Simulation summary

Task: estimate the r2SCAN+SOC result for HfAu5Al4 (space group P4/mmm, no. 123).
Answer: atomic volume 17 A^3/atom

Task: estimate the r2SCAN meta-GGA result for Y4Rh3 (space group R-3m, no. 166).
Answer: atomic volume 23 A^3/atom

Q: What does r2SCAN meta-GGA give for MgPt5Si (space group P4/mmm, no. 123)?
A: The atomic volume is 15 A^3/atom.

Q: What does r2SCAN+U give for Na2Mn(SO4)2 (space group C2/c, no. 15)?
A: The atomic volume is 12 A^3/atom.

Task: estimate the r2SCAN meta-GGA result for a disordered solid solution of (Ga0.875Co0.125)2O3 (space group C2/m, no. 12).
Answer: atomic volume 10 A^3/atom

Q: What does DFT-LDA give for ZrAu (space group P4/mmm, no. 123)?
A: The atomic volume is 19 A^3/atom.

Q: What does MACE-MPA-0 (machine-learned potential) give for Hf6VSb2 (space group P-62m, no. 189) (at a pressure of 3 GPa)?
A: The atomic volume is 21 A^3/atom.

Task: estimate the r2SCAN meta-GGA result for ScRhGe (space group Ima2, no. 46).
Answer: atomic volume 16 A^3/atom

Task: estimate the r2SCAN+rVV10 result for EuV2O2F8 (space group P-1, no. 2).
Answer: atomic volume 13 A^3/atom

Task: estimate the HSE06 hybrid DFT result for Sr2NH (space group P-3m1, no. 164).
Answer: atomic volume 20 A^3/atom

Task: estimate the PET-OMat-S (machine-learned potential) result for TiCu (space group Pmma, no. 51) (remark: doubtful: it relaxed to a cell whose proportions differ from the given one's by over 8%).
Answer: atomic volume 14 A^3/atom
Measurements on TiCu (P4/mmm) find a volume of 14.08 Å³/atom (diffraction).

Q: What does r2SCAN+rVV10 give for KYbGeSe4 (space group P2_1, no. 4)?
A: The atomic volume is 28 A^3/atom.

Q: What does r2SCAN+U give for MgInPuCl6 (space group P-31c, no. 163)?
A: The atomic volume is 31 A^3/atom.

Q: What does GGA-PBEsol give for ZrTi2Ni3Si3 (space group P3m1) (+1.5% biaxial strain in the (0001) plane)?
A: The atomic volume is 15 A^3/atom.

Q: What does SG4 give for Ga3BP4 (space group Amm2, no. 38)?
A: The atomic volume is 18 A^3/atom.

Task: estimate the GGA-PBEsol result for CaYSeS (space group R3m, no. 160).
Answer: atomic volume 22 A^3/atom

Task: estimate the r2SCAN meta-GGA result for MgCu2GeO4 (space group I-4, no. 82).
Answer: atomic volume 12 A^3/atom

Q: What does MACE-MPA-0 (machine-learned potential) give for Rb2MnBr4 (space group I4/mmm, no. 139) (remark: not the ground state)?
A: The atomic volume is 36 A^3/atom.

Task: estimate the r2SCAN meta-GGA result for MgZrAl2 (space group P4/mmm, no. 123).
Answer: atomic volume 18 A^3/atom

Task: estimate the r2SCAN meta-GGA result for CaLaPdPt (space group F-43m).
Answer: atomic volume 23 A^3/atom

Q: What does r2SCAN meta-GGA give for Cu7Ge (space group Fm-3m)?
A: The atomic volume is 12 A^3/atom.

Task: estimate the r2SCAN meta-GGA result for SrAgSF (space group P4/nmm, no. 129).
Answer: atomic volume 19 A^3/atom

Task: estimate the r2SCAN meta-GGA result for CuIn3Sb2Te2 (space group P-4m2, no. 115) (-2% uniaxial deformation along [100]).
Answer: atomic volume 32 A^3/atom

Q: What does r2SCAN+U give for Ba2Cu2RuO6 (space group Cm, no. 8)?
A: The atomic volume is 14 A^3/atom.

Task: estimate the r2SCAN meta-GGA result for NbWPt14 (space group P4/mmm).
Answer: atomic volume 15 A^3/atom

Q: What does r2SCAN meta-GGA give for Ca2Ni4PdAs3 (space group P-4m2)?
A: The atomic volume is 16 A^3/atom.

Task: estimate the r2SCAN meta-GGA result for SrAgAuSn2 (space group I-4m2, no. 119).
Answer: atomic volume 26 A^3/atom

Q: What does SevenNet-l3i5 (machine-learned potential) give for BaCuF4 (space group P4/mbm, no. 127)?
A: The atomic volume is 17 A^3/atom.
When BaCuF4 (Cmc21) is measured, the volume is 14.46 Å³/atom (diffraction).

Q: What does r2SCAN+U give for Ni2CoO3 (space group P6_3/mmc, no. 194)?
A: The atomic volume is 9 A^3/atom.

Task: estimate the PET-OMat-S (machine-learned potential) result for ordered Ta0.75Nb0.25N (space group Imm2, no. 44) (biaxial ε∥ = +0.5%, (010) plane).
Answer: atomic volume 11 A^3/atom

Q: What does DFT-LDA give for zinc-blende GaN (space group F-43m) (at 6 GPa)?
A: The atomic volume is 11 A^3/atom.
In experiments on GaN (P63mc) at ambient pressure, the volume is 11.52 Å³/atom (diffraction).

Task: estimate the r2SCAN meta-GGA result for Li2Pd4HgGe (space group R-3m, no. 166).
Answer: atomic volume 15 A^3/atom